Calculated properties

r²SCAN+rVV10 run on AlAg2TlSe4 (I-4) finished: m_p* (large electron polaron) = 0.081 m0, dimensionless Fröhlich parameter α (electrons) = 0.24, large electron polaron binding energy = 4.7 meV, average energy of the polar LO modes = 20 meV, static dielectric constant used in the polaron calculation = 13.6
r2SCAN meta-GGA run on Th6Mn23-type Co23Hf6 finished: maximum local magnetic moment = 2.15 μ_B, magnetisation μ_0M = 1.05 T, Fermi-level spin polarization magnitude = 29 %, energy change from FM to the most stable non-FM ordering = 53 meV per magnetic atom [measured: saturation moment per atom 0.523 μB (Th6Mn23 type)]
r²SCAN+rVV10, for the best-conducting or the mean polarisation run on NiYTe4 (P4/nmm) finished: lowest plasmon excitation energy (polarization-averaged or polarized along the best-conducting direction) = 17.19 eV
DFT (PBEsol) run on rock-salt YSe (Fm-3m), +2% biaxial strain in the (001) plane finished: atomic volume = 23.9 Å^3/atom [measured: unstrained YSe (Fm-3m): volume 23.76 Å³/atom (diffraction)]
PBE0@PBE run on AlBN2 (R3m), +1% [0001] uniaxial strain finished: calculated direct gap E_g,dir = 5.978 eV
GW (G₀W₀@PBE) run on beta-GaSe (P6_3/mmc) finished: calculated direct gap E_g,dir = 1.785 eV [measured: smallest direct gap 1.97 eV (powder, diffuse reflectance)]
r²SCAN+rVV10 run on cubic perovskite KMnF3 (Pm-3m) finished: maximum local magnetic moment = 4.18 μ_B, magnetisation μ_0M = 0.00 T, energy change from FM to the most stable non-FM ordering = -56 meV per magnetic atom [measured: ordered moment 5.1 μB (perovskite, for Mn, neutron diffraction)]
r2SCAN meta-GGA run on Ti4HfN5 (R-3m) finished: density of states within about 0.4 eV of the Fermi energy = 0.398 states/eV per atom
r2SCAN meta-GGA run on Y3Fe2Ge3 (Cmcm) finished: volumetric mass density = 6.24 g cm⁻³, cohesion energy = 4.82 eV/atom, electronic density of states at the Fermi level N(E_F) = 0.463 per eV per atom
PET-OMAD-S (machine-learned potential) run on RuLu (Pm-3m) (remark: without LO-TO splitting) finished: highest-frequency Γ mode without LO–TO splitting = 149 cm-1
r2SCAN meta-GGA run on Co2TaGa (Fm-3m) finished: formation enthalpy = -0.37 eV/atom
r²SCAN+rVV10 run on Pt2TlS3 (P-3m1) finished: atomic volume = 21.3 Å^3/atom
r2SCAN meta-GGA run on SnCo3MnV (C2/m) finished: formation enthalpy = -0.14 eV/atom
DFT (PBE) run on PdCo4Fe5 (P4/mmm), +2% (001) biaxial strain finished: strain perpendicular to the (001) plane = -2.719 %
HSE06 hybrid DFT run on NaBO2 (Cmc2_1) finished: atomic volume = 13.2 Å^3/atom [measured: NaBO2 (R-3c): volume 11.08 Å³/atom (diffraction)]
r²SCAN+rVV10 run on SrF2 (Pnma) finished: formation enthalpy = -4.27 eV/atom [measured: SrF2 (cubic, Fm-3m): formation enthalpy -1217.1 kJ/mol, or -4.2048 eV/atom (298 K)]
DFT (PBEsol) run on PtCu3 (Pm-3m), +0.75% biaxial strain in the (111) plane finished: atomic volume = 12.4 Å^3/atom
PET-OMat-S (machine-learned potential) run on Ag2CoTi (P4mm) finished: isotropic shear modulus μ (Hill approximation) = 35.16 GPa, aggregate Young's modulus Y (VRH) = 94.97 GPa, elastic modulus C11 = 157.7 GPa, elastic modulus C12 = 75.87 GPa, elastic modulus C13 = 93.67 GPa, elastic modulus C33 = 116.3 GPa
r²SCAN+U run on HfCrRbF7 (Cmcm) finished: volumetric mass density = 4.91 g cm⁻³, formation energy ΔE_cp relative to the most competing phases = 19 meV atom⁻¹
GW (G₀W₀@PBE) run on zinc-blende AlP (F-43m), +2% (001) biaxial strain, out-of-plane dimension fixed finished: calculated direct gap E_g,dir = 3.720 eV [measured: unstrained AlP (zincblende, F-43m): smallest direct gap 3.62 eV (300 K, excitonic gap, photoluminescence)]
r²SCAN+rVV10 run on BaNaGe2 (Pnma) finished: calculated energy band gap = 0.00 eV
HSE06 hybrid DFT run on Li3SbSe4 (P-42m) finished: net magnetic moment μ = 0.00 Bohr magnetons per atom
r2SCAN meta-GGA run on InAu3 (Pm-3m) finished: net magnetic moment μ = 0.00 Bohr magnetons per atom
vdW-DF3-opt2 run on 2H-MoTe2 (P63/mmc) finished: volumetric mass density = 7.72 g cm⁻³, formation energy ΔE_cp relative to the most competing phases = -79 meV atom⁻¹ [measured: density 7.7 g/cm³ (hexagonal, 298 K)]
r²SCAN+D3(BJ) run on ZrCl4 (P2/c), pressure: 6 GPa (remark: doubtful) finished: m_h* (harmonic average over directions) = 1.214 m0
DFT (PBEsol) run on tetragonal ZnF2, pressure: 9 GPa finished: lattice parameter along the a axis = 4.586 Å, c = 3.093 Å, volumetric mass density = 5.277 g cm⁻³, average nearest-neighbour interatomic distance = 1.963 Å, minimum first-shell distance around F = 1.963 Å, longest F bond length in the first coordination shell = 2.008 Å [measured: ZnF2 (tetragonal, P42/mnm) at ambient pressure: a = 4.703, c = 3.133 Å, density 4.9 g/cm³]
HSE06 hybrid DFT run on (11-20)-oriented B4 MgO surface, 9.9 Å thick film finished: conduction band minimum below the vacuum level = 2.08 eV [measured: MgO (Fm-3m): surface electron affinity 1 eV]
DFT-LDA run on SrZn2As2 (P-3m1), on the lattice of SrZn2P2 finished: calculated direct gap E_g,dir = 0.564 eV
r²SCANh run on BeGeAs2 (I-42d) finished: atomic volume = 19.6 Å^3/atom
r2SCAN meta-GGA run on AuLa3O6 (P2/m) finished: formation enthalpy = -2.92 eV/atom
the study of a defect (r²SCAN+rVV10, against HSE06's band edges) run on K2HgO2 (I4/mmm), N on O's site finished: defect formation energy E_f (E_F at midgap, most favorable chemical potentials) = 3.10 eV
AM05 run on WC-type NbN (P-6m2) finished: density of states within about 0.2 eV of the Fermi energy = 0.119 states/eV per atom, free-carrier plasma energy averaged over all directions = 1.669 eV, in-plane Drude plasma frequency = 1.780 eV, ⟨ρλ⟩ (orientational average) = 56.33 10⁻¹⁶ Ω m², resistivity–mean free path product in the basal plane = 50.52 10⁻¹⁶ Ω m², ρλ figure of merit for c-axis transport = 73.15 10⁻¹⁶ Ω m² [measured: NbN (Fm-3m): plasma energy 9.15 eV (film, Drude-Lorentz fit to a published dielectric function), plasma energy 10.6 eV (film, ellipsometry)]